Simulation summary

[r2SCAN] Pd9Sc2Ca [P4/mmm]: reflectance at 450 nm = 62 %, reflectance at 550 nm = 58 %, reflectance at 633 nm = 47 %, reflectance at 650 nm = 47 %
[r2SCAN with HSE06 band edges] wurtzite-stannite ZnAg2SiS4, Zn antisite on the Si site (Zn_Si), at the chemical potential limit most favorable to the defect: E_form at the VBM (q = +2) = 1.93 eV, E_form at the VBM (q = +1) = 1.88 eV, E_form at the VBM (q = 0) = 1.65 eV, E_form at the VBM (q = -1) = 2.35 eV, E_form at the VBM (q = -2) = 3.46 eV
[r2SCAN+rVV10 with HSE06 band edges] Ga4HgAs4Se [R3m], Se-site vacancy (V_Se), at the chemical potential limit most favorable to the defect: E_form at the VBM (q = +2) = 0.92 eV, E_form at the VBM (q = +1) = 1.43 eV, E_form at the VBM (q = 0) = 0.81 eV, E_form at the VBM (q = -1) = 1.55 eV, E_form at the VBM (q = -2) = 2.42 eV
[PBEsol] rocksalt silver chloride [Fm-3m], (001) face, 8.2 Å thin film: CBM depth below vacuum = 4.43 eV [expt.: AgCl (Fm-3m): surface electron affinity = 3 eV]
[r2SCAN+rVV10] C20H30Br2Th [Fmm2]: average Bader charge of Th = 2.30 e, average Bader charge of C = -0.09 e, average Bader charge of H = 0.03 e, average Bader charge of Br = -0.66 e
[r2SCAN] SnPtSe [P213], T = 600 K: frequency below which phonons contribute 50% of κ_L = 44 cm-1, frequency below which phonons contribute 90% of κ_L = 83 cm-1
[r2SCAN] GdSbTe3 [R3m], (0001) face: γ_surf = 0.07 J m⁻²
[HSE06] SrGaWO5 [C2/c]: highest W on-site moment magnitude within atom-centered spheres = 0.44 μ_B
[r2SCAN with HSE06's shift] HfTaAlOx glass (Hf:Ta:Al = 79:11:10) (remark: a learned potential made the glass): calculated Tauc band gap = 5.108 eV, optical constant n at 633 nm = 2.073
[r2SCAN] NiTi5N [Cmcm]: E_f = -0.70 eV/atom
[SevenNet-0 (machine-learned potential)] Tl2SiSe3 [P-1]: min. optical phonon freq. at Γ (imag. as negative) = 19.13 cm-1
[r2SCAN] FeNbB [P-62m]: average volume per atom = 11.1 Å^3/atom [expt.: volume = 11.22 Å³/atom (diffraction)]
[PBEsol+DMFT] Li3CuAgO4 [Cm]: largest local d moment surviving at long times in the paramagnet = 0.691 μ_B, largest unscreened (instantaneous) d-shell local moment = 0.864 μ_B
[PBEsol] calcite-type iron borate (remark: in its own antiferromagnetic order): net spin moment = 0.00 Bohr magnetons per atom
[r2SCAN] Ir2GeSi [P21/m]: D(E_F) with spin-orbit interaction = 0.52 per eV per atom
[Stillinger-Weber (force field)] Zn3Hg2SSe4 [R3m]: average volume per atom = 24.3 Å^3/atom
[r2SCAN] HfInCuSe2S [Cmcm]: energy offset between the first and second valence bands = 0.08 eV
[r2SCAN+rVV10] CsCl-type VTc(111)/tetragonal TlAlF4(001) interface: shortest interatomic distance across the interface = 1.98 angstrom, dipole-induced potential shift at the interface = 1.20 eV
[r2SCAN] MgRh4 [I4/m], (110) surface, ending in Rh over Rh and Rh: WF = 4.58 eV
[r2SCAN+rVV10 with HSE06 band edges] tetragonal Hf3Te2(001) on hexagonal BN(0001) (remark: this method failed a lab check: a barrier's change between two metals on one substrate): electron injection barrier = 2.83 eV, hole injection barrier = 2.69 eV
[r2SCAN] Fe12Sc2P7 [Pm]: mass per unit volume = 6.31 g/cm3
[r2SCAN+DMFT at 600 K] Ta2CoO7 [I-4m2], double counting: following, bands: r2scan, kelvin: 600: minimum of the magnetic-ion character at the VBM and at the CBM (DMFT, 0 if gapless or if the gap is set by a wide band) = 0.00 %
[r2SCAN] Ca2CuZn5 [Cmcm]: interband imaginary permittivity ε″ at 3 eV = 5.6, interband imaginary permittivity ε″ at 5 eV = 3.9
[HSE06] Cu4Te5O12Cl4 [P4/n]: calculated smallest valence-to-conduction band separation at the same k-point = 3.61 eV, calculated band gap with SOC = 3.60 eV